Calculated properties

- BaPdS3 (P63/mmc): PBEsol+DMFT maximum PM-phase persistent d-shell moment 0.000 μB, maximum instantaneous local moment of a d shell 0.976 μB
- SnSe2 monolayer contacted by MoSi2(110): r²SCAN+rVV10 (remark: the sheet didn't stay whole) Wad (unrelaxed) 3.971 J/m^2, interface distance d 2.116 Å, work function Φ of the contact 4.201 eV, vacuum level with the sheet relative to that without it 1.470 eV
- Ag2BaTe2 (Pnma): HSE06 hole Fermi surface complexity factor (HSE06) 1.1, HSE06 hole effective mass along the lightest direction 0.22 mₑ, HSE06 hole effective mass along the heaviest direction 0.89 mₑ, smallest HSE06-calculated vertical energy distance from the hole band to the next band near the VB edge 0.15 eV, assured hole Fermi surface complexity factor (HSE06) 1.1, assured m*_DOS,h (HSE06) 0.46 mₑ
- beta-O5V2, -1.2% uniaxial strain along [100]: rVV10 V/N 11.6 Å3/atom; vs experiment: unstrained O5V2 (Pmmn): volume 12.65 Å³/atom (diffraction)
- CdC4N2H4Cl2 (C2/m), Cd vacancy: HSE06 (remark: further charges may be stable) E(2+/1+) - E_VBM 0.73 eV, E_CBM - E(2+/1+) 3.12 eV, E(1+/0) - E_VBM 1.37 eV, E_CBM - E(1+/0) 2.48 eV, E(0/2-) - E_VBM 1.42 eV, E_CBM - E(0/2-) 2.42 eV
- MgAl2Se4(0001) (R-3m) on NbO2(101) (I41/a): r²SCAN+rVV10 with HSE06 band edges valence band offset ΔEv (positive if lower in NbO2) -1.04 eV, conduction band offset ΔEc (positive if lower in NbO2) -0.596 eV
- Cu2MnBr4 (I-42m): r²SCAN+U+rVV10 magnetization M 0.71 μ_B/atom
- BaGaSiSr (Amm2): r2SCAN unscreened Drude plasma frequency ħω_p 2.00 eV, minimum Drude plasma frequency over polarization directions 0.77 eV, ħω of the lowest plasmon 11.04 eV, absorptance averaged over the solar spectrum in the opaque limit 58 %, daylight transmission at 10 nm thickness 32 %, hyperbolic bandwidth 0.13 eV
- HoHg2 (P6/mmm): r2SCAN imaginary dielectric function ε2 (interband only) at 0.5 eV 18, imaginary dielectric function ε2 (interband only) at 0.75 eV 17, imaginary dielectric function ε2 (interband only) at 1 eV 19, imaginary dielectric function ε2 (interband only) at 1.25 eV 25, imaginary dielectric function ε2 (interband only) at 1.5 eV 21, imaginary dielectric function ε2 (interband only) at 2 eV 17
- Hf3RuSi3 (Cmcm): r2SCAN E_f -0.89 eV/atom
- Ca3GeS2Se2 (R-3m): r²SCAN+rVV10 computed electronic band gap 1.97 eV
- CrCo2Zn2 (I4/mmm): r2SCAN Cr 3d electron count per atom (filled states) 5.3, occupied Cr 3d band center relative to the Fermi level -2.08 eV, Co 3d electron count per atom (filled states) 7.9, occupied Co 3d band center relative to the Fermi level -2.11 eV, Zn 3d electron count per atom (filled states) 10, occupied Zn 3d band center relative to the Fermi level -7.59 eV
- Mg4OP2 (I4/mmm): MACE-MPA-0 (machine-learned potential) bulk modulus K 88 GPa
- Ga2Ge4La3 (C2/m): r2SCAN dNN(Ga–Ge) 2.53 Å, dNN(La–Ga) 3.09 Å, dNN(La–Ge) 3.12 Å
- ordered Ga0.25Al1.75O3 (R-3), substitutional Mg on the Al site (Mg_Al), site 18f at 0.0 0.5 0.15, in the growth that favours it most: r²SCAN with HSE06 band edges (remark: further charges may be stable) E_f(q = +1, EF = E_VBM) 2.42 eV, E_f(q = 0, EF = E_VBM) 2.11 eV, E_f(q = -1, EF = E_VBM) 3.69 eV
- ordered CdIn1.5Ga0.5O4 (R-3m): r2SCAN computed Eg^dir 1.614 eV